{"compound": "wurtzite ZnSe", "space_group": "P63mc", "method": "MACE-MPA-0 (machine-learned potential)", "volume [Å^3/atom]": 23.8, "measured": "volume 22.39 Å³/atom (diffraction)"}
{"compound": "NaNO2", "space_group": "Imm2", "method": "r2SCAN+rVV10", "volume [Å^3/atom]": 12.6, "measured": "volume 13.83 Å³/atom (diffraction)"}